DFT-r2SCAN run on Al₅BiCa₅ (space group #187) finished: absorption cross section per unit volume of a small sphere in water from 400 to 700 nm = 15 μm²/μm³, absorption cross section per unit volume of a small sphere in water from 700 to 1350 nm = 4.3 μm²/μm³
DFT-PBEsol run on Ca₂CdSTe₂ (space group #71) finished: vt (polycrystal) = 2.261 km/s, Debye temperature from elastic constants = 248.8 K
vdW-DF3-opt1 run on ordered GaTe₀.₅S₀.₅ (space group #186) finished: mean atomic volume = 25.7 Å^3/atom
HSEsol run on SrCd15Zn16Se32 (space group I-4m2) finished: net magnetization = 0.00 μ_B/atom
DFT-r2SCAN run on ScNb2Ga2 (space group P4/mbm) finished: reflectance at 450 nm = 45 %, reflectance at 550 nm = 45 %, reflectance at 633 nm = 46 %, reflectance at 650 nm = 47 %
DFT-r2SCAN run on Pd₂SbTe₂ (space group #12) finished: reflectance at 450 nm = 64 %, reflectance at 550 nm = 67 %, reflectance at 633 nm = 68 %, reflectance at 650 nm = 68 %
r2SCAN with spin–orbit coupling run on Ca₂O₁₀Si₂SnTi (space group #2), holes finished: Seebeck coefficient at 300 K and a carrier concentration of 1e+18 cm⁻³ = 753 μV/K, Seebeck coefficient at 300 K and a carrier concentration of 1e+19 cm⁻³ = 554 μV/K, Seebeck coefficient at 300 K and a carrier concentration of 1e+20 cm⁻³ = 357 μV/K, Seebeck coefficient at 300 K and a carrier concentration of 1e+21 cm⁻³ = 163 μV/K
DFT-r2SCAN run on AlB2-type B₂Ta (space group #191) finished: absorption cross section per unit volume of a small sphere in water from 400 to 700 nm = 17 μm²/μm³, absorption cross section per unit volume of a small sphere in water from 700 to 1350 nm = 2.3 μm²/μm³
r2SCAN with spin–orbit coupling run on SrYbI2F2 (space group P4mm) finished: valence-band spin splitting = 31 meV, spin splitting of the conduction band = 0.00 meV
DFT-r2SCAN run on MnTa₂W₃ (space group #166), on the lattice of Ta2V3Mn finished: mean nearest-neighbour (NN) spacing = 2.594 angstrom, avg. NN distance at the W site (6 neighbors) = 2.491 angstrom
DFT-r2SCAN run on Ag₄Mg₆Sr (space group #187) finished: absorption cross section per unit volume of a small sphere in water from 400 to 700 nm = 24 μm²/μm³, absorption cross section per unit volume of a small sphere in water from 700 to 1350 nm = 1.8 μm²/μm³
r2SCAN, without spin-orbit coupling, over all directions run on laurionite-type BaHIO finished: electron band mass = 0.38 m_e
DFT-HSE06 run on Cl₂LiO₄Sb₃ (space group #38), +2% biaxial strain in the (100) plane finished: theoretical Eg^dir = 3.427 eV, E(ε) − E(0) = 4.964 meV per atom, average in-plane stress (σxx + σyy)/2 (tensile > 0) = 2.263 GPa
G0W0 with spin-orbit coupling run on S₄Sc₂Zn (space group #74) finished: theoretical band gap Eg = 1.91 eV [observed: S4Sc2Zn (Fd-3m): optical gap = 2.1 eV (at 300 K, by optical measurement)]
r2SCAN+rVV10 with HSE06 band edges run on Ba₂HfS₂Se₂ (space group #139), Hf_Ba (remark: further charges may be stable) finished: transition level ε(+/2+) measured from the VBM = 1.38 eV, transition level ε(+/2+) measured down from the CBM = 0.02 eV, transition level ε(0/+) measured from the VBM = 1.40 eV, transition level ε(0/+) measured down from the CBM = 0.01 eV
DFT-r2SCAN run on Ag on SiGe(110) finished: specific interfacial energy = 0.88 J/m²
DFT-r2SCAN run on AuNbTi (space group #164) finished: out-of-plane (c-axis) ρλ product = 26.39 10⁻¹⁶ Ω m²
DFT-r2SCAN run on BiGa₂Sb (space group #122), on the lattice of In2SbBi finished: near-Fermi-level density of states (DOS, window half-width ≈ 0.2 eV) = 0.068 states/eV per atom
PET-MAD-S 1.6+D3(BJ) (machine-learned potential) run on zircon-type LuVO4 (space group I41/amd) finished: mean atomic volume = 12.6 Å^3/atom [observed: volume = 12.80 Å³/atom (298 K, diffraction)]
r2SCAN+rVV10 run on NbS₄V (space group #6) finished: nearest-neighbour V–S distance = 2.39 angstrom, nearest-neighbour Nb–S distance = 2.44 angstrom
DFT-r2SCAN run on Ca3Hf2ZrN6 (space group C2/m) finished: incompressibility = 179 GPa
r2SCAN+rVV10 with HSE06 band edges run on rhombohedral CdCN₂(011̄2) deposited on trigonal CaMg₂N₂(101̄1) finished: valence band step from CaMg₂N₂ to CdCN₂ = -1.48 eV, conduction band step from CaMg₂N₂ to CdCN₂ = -1.18 eV
r2SCAN+rVV10 run on film of hexagonal Hf₂S(101̄0) on cubic TaN(100) finished: W_sep = 2.36 J/m², shortest nearest-neighbour distance across the interface = 2.25 angstrom, ΔΦ (Hf₂S relative to TaN) = 1.20 eV
DFT-r2SCAN run on InMg₅Zn₂ (space group #140) finished: imaginary part of the dielectric constant due to interband transitions at 0.5 eV = 174, imaginary part of the dielectric constant due to interband transitions at 0.75 eV = 104, imaginary part of the dielectric constant due to interband transitions at 1 eV = 70, imaginary part of the dielectric constant due to interband transitions at 1.25 eV = 43, imaginary part of the dielectric constant due to interband transitions at 1.5 eV = 33, imaginary part of the dielectric constant due to interband transitions at 2 eV = 17